Calculated properties

spinel zinc gallate [Fd3̄m, #227] by GW (G0W0@r2SCAN) -> calculated direct gap E_g^dir 5.23 eV, quasiparticle renormalization factor Z at the VBM 0.79, quasiparticle weight at the conduction band minimum 0.85, calculated band gap in the presence of spin-orbit coupling 4.98 eV, calculated smallest direct gap including spin–orbit coupling (SOC) 5.23 eV
monoclinic Ni(NH₃)₄(SCN)₂ [C2/m, #12] by HSE06 -> calculated direct gap E_g^dir 5.10 eV
tetragonal Hg₃In₂As₄Se₁₂ [P4̄2c, #112] by HSE06 -> calculated direct gap E_g^dir 2.33 eV, calculated band gap in the presence of spin-orbit coupling 2.23 eV
Li2Mo3S4 [P1] by HSE06 -> calculated direct gap E_g^dir 2.29 eV, calculated band gap in the presence of spin-orbit coupling 2.16 eV
orthorhombic lithium borohydride [Pnma, #62] by BEEF-vdW -> calculated direct gap E_g^dir 7.30 eV
La2GaAlN4 [I-4] by HSE06 -> calculated direct gap E_g^dir 3.32 eV, calculated band gap in the presence of spin-orbit coupling 3.18 eV
orthorhombic Zn₂AlO₂N [Pca2₁, #29] by HSE06 -> calculated direct gap E_g^dir 3.07 eV
TlAgCoBr4 [I-4] by HSE06 -> calculated direct gap E_g^dir 3.27 eV, calculated band gap in the presence of spin-orbit coupling 3.08 eV
tetragonal vanadium nitride [I4₁md, #109] by HSE06 -> calculated direct gap E_g^dir 0.61 eV, calculated band gap in the presence of spin-orbit coupling 0.34 eV, calculated smallest direct gap including spin–orbit coupling (SOC) 0.55 eV; vs measured: VN (NaCl type, Fm-3m): band gap = 0 eV (a metal, no gap)
tetragonal vanadium dioxide [P4/mnc, #128] by r2SCAN+U -> calculated direct gap E_g^dir 0.99 eV
monoclinic La(SO₄)Cl [P2₁/c, #14] by HSE06 -> calculated direct gap E_g^dir 6.50 eV, calculated band gap in the presence of spin-orbit coupling 6.43 eV
Li2ZnSnS4 [Pc] by r²SCAN -> calculated direct gap E_g^dir 2.73 eV; vs measured: band gap = 2.87 eV (powder, diffuse reflectance)